DFT results

* Ca2BN2Cl (space group R-3m, no. 166): PBEsol, harmonic, at constant volume constant-volume heat capacity at 298 K (PBEsol, harmonic approximation) 114.6 J/(mol K)
* TaAs2 (tantalum diarsenide) (space group C2/m, no. 12): DFT-PBEsol wavenumber of the lowest-lying optical phonon at the Brillouin zone centre (negative if imaginary) 123.9 cm-1, directionally averaged linear coefficient of thermal expansion (CTE) at 300 K 6.633 10⁻⁶/K, mean Gruneisen parameter ⟨γ⟩ (300 K) 1.324, isobaric heat capacity Cp at T = 300 K 70.50 J/(mol K), 298.15 K entropy 91.29 J/(mol K)
* NaYS2 (space group R-3m): PET-OMAD-S (machine-learned potential) 298.15 K entropy 122.80 J/(mol K)
* hexagonal vanadium diboride (VB2): DFT-PBEsol wavenumber of the lowest-lying optical phonon at the Brillouin zone centre (negative if imaginary) 481.7 cm-1, directionally averaged linear coefficient of thermal expansion (CTE) at 300 K 5.366 10⁻⁶/K, linear thermal expansivity normal to the c-axis at 300 K 3.446 10⁻⁶/K, linear thermal expansion coefficient parallel to the c axis at 300 K 9.206 10⁻⁶/K, mean Gruneisen parameter ⟨γ⟩ (300 K) 1.464, isobaric heat capacity Cp at T = 300 K 45.57 J/(mol K); vs measured: linear thermal expansion coefficient = 7.6 10⁻⁶/K, linear thermal expansion coefficient = 4.7 10⁻⁶/K (in the basal plane, 300 K, high-temperature X-ray powder diffraction), heat capacity = 48.6 J/(mol K) (hexagonal)
* ScAuSi (space group P-6m2, no. 187), element: Au: PBEsol, harmonic PBEsol first phonon gap edge ratio (upper/lower, 1 if gapless) 1.2, harmonic ZPVE at the GGA-PBEsol level 36.4 meV/atom, phonon entropy at 298 K calculated with the PBEsol functional 93.9 J/(mol K), average Au vibrational frequency (PBEsol) 99 cm-1, average force constant of the Au atoms from DFT-PBEsol 141 N/m, Au RMS thermal displacement per Cartesian direction at 0 K from PBEsol 0.0314 Å
* Heusler TiNi2Ga: PET-OMAD-S (machine-learned potential) wavenumber of the lowest-lying optical phonon at the Brillouin zone centre (negative if imaginary) 120.0 cm-1, directionally averaged linear coefficient of thermal expansion (CTE) at 300 K 14.39 10⁻⁶/K, mean Gruneisen parameter ⟨γ⟩ (300 K) 2.307, isobaric heat capacity Cp at T = 300 K 96.56 J/(mol K), 298.15 K entropy 132.16 J/(mol K)
* K3Sm(BO3)2 (space group Pnma, no. 62): r2SCAN, quasi-harmonic to first order, at constant pressure, with the electrons' part, if any r2SCAN-calculated heat capacity Cp at 300 K 222 J/(mol K)
* Li3ScTe3 (space group R-3): a learned potential, quasi-harmonic to first order, at constant pressure, on a structure that the potential relaxed and DFT didn't constant-pressure heat capacity at 300 K from a machine-learning potential 163.8 J/(mol K)
* half-Heusler TiPtSn (space group F-43m): PET-OMAD-S (machine-learned potential) wavenumber of the lowest-lying optical phonon at the Brillouin zone centre (negative if imaginary) 184.3 cm-1, directionally averaged linear coefficient of thermal expansion (CTE) at 300 K 7.690 10⁻⁶/K, mean Gruneisen parameter ⟨γ⟩ (300 K) 1.648, isobaric heat capacity Cp at T = 300 K 71.34 J/(mol K), 298.15 K entropy 101.82 J/(mol K)
* RbSr3BiO6 (space group R-3c, no. 167), element: Sr: r2SCAN, harmonic, at constant volume lattice specific heat at 298 K in the harmonic approximation (r2SCAN) 238 J/(mol K)
* O3-sodium cobalt oxide (NaCoO2): a learned potential, harmonic, at constant volume, on a structure that the potential relaxed and DFT didn't harmonic vibrational heat capacity at T = 298 K using a machine-learning force field (MLFF) 72.0 J/(mol K)
* Na4MnZr2Cl12 (space group Cmmm): a learned potential, quasi-harmonic to first order, at constant pressure, on a structure that the potential relaxed and DFT didn't constant-pressure heat capacity at 300 K from a machine-learning potential 456 J/(mol K)
* Cs2Li2Al3Cl13 (space group P1, no. 1): PBEsol, harmonic PBEsol first phonon gap edge ratio (upper/lower, 1 if gapless) 1.05, harmonic ZPVE at the GGA-PBEsol level 33.4 meV/atom, phonon entropy at 298 K calculated with the PBEsol functional 786 J/(mol K), constant-volume heat capacity at 298 K (PBEsol, harmonic approximation) 454 J/(mol K)
* Zr3B4N (space group R-3m, no. 166): PBEsol, quasi-harmonic to first order, at constant pressure, with the electrons' part, if any Cp at 300 K (PBEsol) 138.4 J/(mol K)
* Al5BN6 (space group P31m): DFT-PBEsol directionally averaged linear coefficient of thermal expansion (CTE) at 300 K 2.967 10⁻⁶/K, mean Gruneisen parameter ⟨γ⟩ (300 K) 0.787, isobaric heat capacity Cp at T = 300 K 174.5 J/(mol K), 298.15 K entropy 114.55 J/(mol K)
* MoSiP (space group C2/m): PET-OMAD, quasi-harmonic to first order, at constant pressure (on a structure that the potential relaxed and DFT didn't) constant-pressure heat capacity at 300 K from a machine-learning potential 64.8 J/(mol K)